With PBE0, we obtain for the sulfur-zinc pair (S(O)–Zn(Ga)) in beta-gallium oxide (C2/m, No. 12) (remark: S_O(+4) may not be converged; the host may rearrange around S_O(+4)) a binding energy (positive if they attract) (S_O(+4) + Zn_Ga(-1) → S_O–Zn_Ga(+3)) of 2.20 eV.

With HSE, we obtain for a ruthenium-on-indium substitution (Ru(In)) in amorphous O0.6In0.4 (remark: this method failed its lab check; a learned potential made the glass; often metastable) a standard deviation over sites of the transition level above valence band (+1/0) of 0.26 eV.

Calculations on bismuth oxysulfide (Bi2O2S) (P-3m1, No. 164) with HSE06 + spin-orbit coupling yield a undoped Seebeck coefficient (a, 900 K) of -350 μV/K and a undoped Seebeck coefficient (c, 900 K) of -552 μV/K.

With r²SCAN, we obtain for SrGeS2 (Pm, No. 6) a highest polar longitudinal frequency of 380 cm-1.

Calculations on Be2MnB2(3 1 -1) surface (C2/m, No. 12) with r²SCAN yield a work function of 4.29 eV.

With r²SCAN, we obtain for Sc2La2Sb2P(1 0 0) surface (I4/mmm, No. 139) (film 12.0 angstroms in thickness) a surface energy of 0.79 J/m².

With r²SCAN, we obtain for Ta2Co (I4/mcm) a highest phonon energy of 41 meV.

Calculations on an oxygen vacancy defect (Vac(O)) in Al4Sc2Ba6O15 (P2/c, No. 13) (4g position, fractional coordinates 0.32, 0.18, 0.69, growth environment where the defect forms most readily) with r2SCAN with HSE06 band edges (remark: further charges may be stable) yield a formation energy with Fermi level in mid gap of -1.39 eV.

Calculations on Dy3TaO7 (C2221) with r²SCAN yield an electron Frohlich coupling of 3.31, an electron polaron binding of 245 meV, a hole Frohlich coupling of 3.84, a hole polaron binding of 288 meV and a hole polaron mass of 5.2 m_e.

With r²SCAN, we obtain for CuY6S5 (C2/m, No. 12) a formation energy of -1.95 eV per atom.

With r²SCAN, we obtain for Ba3Ga2Al4 (P-6m2) a states at the Fermi level per eV per atom of its element (Ba 5d) of 0.42, a states at the Fermi level per eV per atom of its element (Ga 4s) of 0.005, a states at the Fermi level per eV per atom of its element (Ga 4p) of 0.50 and a states at the Fermi level per eV per atom of its element (Al 3p) of 0.43.

Calculations on Pnma LaYO3(100) on F-43m NbFeSb(110) with r2SCAN+rVV10 yield a work of separation of 2.13 J/m², a shortest distance across of 1.99 Å and an interface dipole of -1.43 eV.

Calculations on Ge vacancy in SrGeTeO6 (P312) with r2SCAN with HSE06 band edges yield a unpaired electrons (charge -4) of 0.00.

With LDA, we obtain for LaCN2I (P21/m, No. 11) a formation energy of -1.27 eV per atom.

Calculations on Pd2ScCa2 (P4/mbm, No. 127) with r²SCAN yield a mean Bader charge (Ca) of 1.30 e, a mean Bader charge (Sc) of 0.88 e and a mean Bader charge (Pd) of -1.74 e.

Calculations on CrRu2TaN4 (R3m, No. 160) with PET-OMat-S (machine-learned potential) (remark: without LO-TO splitting) yield a highest zone-center phonon frequency of 617 cm⁻¹.

With r2SCAN + spin-orbit coupling, we obtain for holes in SnAgPr (P63mc, No. 186) (remark: The undoped crystal's own electrons and holes change the coefficient by 10 μV/K or more up to 10²⁰ per cm³ at 300 K, up to 10²⁰ at 600 K and up to 10²⁰ at 900 K, and the second set's often at heavier doping and lower temperature too. Those values, of which some even have their sign reversed, hang on the overlap, and on giving electrons and holes the same relaxation time. r2SCAN can close a real gap. In the DFT code and without spin-orbit coupling, HSE06 gives these bands no gap) a Seebeck coefficient at 600 K (doping 1e+18 per cm³) of -30 μV/K, a Seebeck coefficient at 600 K (doping 1e+19 per cm³) of -30 μV/K, a Seebeck coefficient at 600 K (doping 1e+20 per cm³) of -25 μV/K and a Seebeck coefficient at 600 K (doping 1e+21 per cm³) of 35 μV/K.

Calculations on AlZrSe (P4/nmm, No. 129) with SCAN+rVV10 yield a density of states within about 0.2 eV of the Fermi level of 0.454 states/eV per atom.

Calculations on neutral antisite silicon on the manganese sublattice (Si(Mn)) (6-fold site) in Mn4YSi2 (Cmmm, No. 65) (28-atom cell, μ_i = μ_i(pure element)) with GGA-PBEsol yield a formation energy of 0.58 eV.

Calculations on MgRhPdZn (F-43m) with r²SCAN yield a permittivity at 633 nm (ε1) of -3.6 and a permittivity at 633 nm (ε2) of 18.

Calculations on C4H8CrO5 (C2/c, No. 15) with r2SCAN+U+rVV10 yield an electrons per atom (filled shells, O 2p) of 4.8 and a band centre from the valence band top (filled shells, O 2p) of -5.27 eV.

With r²SCAN, we obtain for ScFe6Ge4 (R-3m) an electrons per atom (filled shells, Ge 4p) of 3.2 and a band centre from the Fermi level (filled shells, Ge 4p) of -4.10 eV.

With r²SCAN, we obtain for Ga2CaAs2 (R-3m, No. 166) a bulk modulus of 62 GPa.

With r²SCAN, we obtain for HfCuGeAs (P4/nmm) a bulk modulus of 130 GPa.

Calculations on Ag7Sb (Fm-3m) with r²SCAN yield a states at Fermi level with spin-orbit coupling of 0.22 per eV per atom.

Calculations on CaYMn2O6 (Pmn21) with r2SCAN+U yield a mean Bader basin volume (Ca) of 11.0 Å³, a mean Bader basin volume (Y) of 12.0 Å³, a mean Bader basin volume (Mn) of 7.0 Å³ and a mean Bader basin volume (O) of 11.8 Å³.

With r2SCAN+U+rVV10, we obtain for MnK2I2Cl2 (C2/m, No. 12) a mean field temperature of 7.6 K and a Curie Weiss temperature of -12 K.

With r²SCAN, we obtain for the La 3d core level of Bi4Au3La3 (I-43d, No. 220) (reference: fcc lanthanum, in space group 225) an initial state part of the shift of -0.07 eV.

With r²SCAN, we obtain for AlEuB3O7 (Cmme, No. 67) an energy above hull of 0.0 meV/atom, a cohesive energy of 6.62 eV/atom and a density of 5.08 g/cm³.

With GGA-PBEsol, we obtain for Pd3V (Pm-3m, No. 221) (+1% isotropic strain within the (001) plane) a computed band gap of 0.00 eV.

Calculations on AuAg3Se2 (R32, No. 155) with r²SCAN yield a volume of 22.3 Å³ per atom. In experiments on AuAg3Se2 (I4132), the volume is 20.52 Å³/atom (diffraction).

With r²SCAN, we obtain for V2FeNi6 (C2/m) a net magnetic moment of 0.23 μB per atom.